According to r2SCAN+U, Li$_{3}$MgCo$_{4}$O$_{8}$ in P$\bar{1}$ has a volume of 8.6 A^3/atom.
At the HSE06 level, chalcopyrite AgGaS$_{2}$ shows a volume of 21.8 A^3/atom. Experimentally, AgGaS2 (I-42d) has a volume of 21.15 Å³/atom (diffraction).
According to r2SCAN, LuHfRh$_{2}$ in Fm$\bar{3}$m has a volume of 17.9 A^3/atom.
According to PBE, Y2CI2 in P-3m1 has a volume of 30.5 A^3/atom.
At the r2SCAN level, Li$_{2}$Cd$_{3}$SiAs$_{4}$ in P$\bar{4}$2m shows a volume of 22.3 A^3/atom.
According to r2SCAN, Ag4TeSeS6 in Cm, #8 has a volume of 23.2 A^3/atom.
At the r2SCAN level, rocksalt LaP in Fm$\bar{3}$m shows a volume of 28.0 A^3/atom. Experimentally, it has a volume of 27.18 Å³/atom (diffraction).
At the r2SCAN level, La$_{3}$ZrSb$_{5}$ in P6$_{3}$/mcm shows a volume of 28.9 A^3/atom.